* rubidium bismuth copper bromide Rb2BiCuBr6 (space group Fm-3m, #225): r2SCAN+rVV10 formation energy from the elements -1.2 eV/atom
* α-quartz germanium(IV) oxide (space group P3121, #152), (P_Ge–V_O) defect complex: PBE0 (remark: the host may rearrange around P_Ge(-1)) association energy for P_Ge (q = -1) + V_O (q = 0) → (P_Ge–V_O) (q = -1) (energy cost of separating the pair) 0.03 eV
* Sn3SSe3Te2 (space group P3m1, #156), in the unit cell of Pt3SSe3Te2: r2SCAN+D3(BJ) softest optical mode frequency at q = 0 (negative if unstable) 44.41 cm⁻¹
* Ti5SbP2 (space group I4/mcm, #140): HSE06 electronic DOS in a window of about ±0.4 eV centered on the Fermi energy 0.441 states/eV per atom
* wurtzite indium monoarsenide: evGW0@r2SCAN calculated E_gap 0.4 eV; vs experiment: InAs (wurtzite, P63mc): band gap = 0.44 eV (nanostructure, 300 K, polarized photocurrent spectroscopy)
* intermetallic TaNbAu2 (space group Cmm2, #35): r²SCAN imaginary part of the interband dielectric function at 3 eV 16, imaginary part of the interband dielectric function at 5 eV 11
* zirconium aluminum oxide Zr3Al2O (space group P4132, #213): r²SCAN electronic DOS at the Fermi energy 0.30 per eV per atom
* intermetallic Sc5Ru4Sn (space group P4/mmm, #123): r²SCAN Sc 3d partial density of states at the Fermi level per eV per Sc atom 0.38, Ru 4d partial density of states at the Fermi level per eV per Ru atom 0.31, Sn 5s partial density of states at the Fermi level per eV per Sn atom 0.028, Sn 5p partial density of states at the Fermi level per eV per Sn atom 0.26
* YLiSSe (space group R3m, #160): r²SCAN softest optical mode frequency at q = 0 (negative if unstable) 131.1 cm⁻¹, mean electronic dielectric constant ε∞ 5.690, long-wavelength refractive index n∞ averaged over polarisation directions 2.385, optical anisotropy Δn (ne − no) -0.219
* thallium tin selenide Tl2SnSe3 (space group P-1, #2): SOGGA harmonic mean of the directional hole effective masses 0.315 mₑ
* Zn3Cd2S2Se3 (space group Imm2, #44), (001) plane strained biaxially by +1.5%: r²SCAN ΔE vs. the undeformed cell 2.126 meV atom⁻¹, half-trace of the in-plane stress tensor (compression negative) 0.948 GPa
* cesium thallium tin selenide CsTlSnSe2 (space group C2/m, #12): r2SCAN+rVV10 energy separation ΔE to the next valence band 0.34 eV
* lanthanum hafnium platinum germanide La2HfPt4Ge3 (space group P-4m2, #115): r²SCAN occupation n_5d per Pt atom 8.9, band center ε_5d − EF of occupied Pt states -3.94 eV, occupation n_4s per Ge atom 1.4, band center ε_4s − EF of occupied Ge states -9.31 eV, occupation n_4p per Ge atom 2.9, band center ε_4p − EF of occupied Ge states -3.69 eV
* strontium platinum silver nitride Sr2PtAgN (space group P4/mmm, #123): r²SCAN calculated E_gap 0.0 eV
* potassium gold bromide K4AuBr3 (space group Cmmm, #65): r2SCAN+rVV10 bulk modulus 17 GPa
* barium hafnium titanium selenide Ba2HfTiSe6 (space group R-3m, #166): r2SCAN+rVV10 occupation n_5p per Ba atom 6.0, band center ε_5p − EF of occupied Ba states -13.47 eV, occupation n_5d per Hf atom 2.9, occupation n_3d per Ti atom 2.7, band center ε_3d − EF of occupied Ti states -3.09 eV, occupation n_4p per Se atom 4.8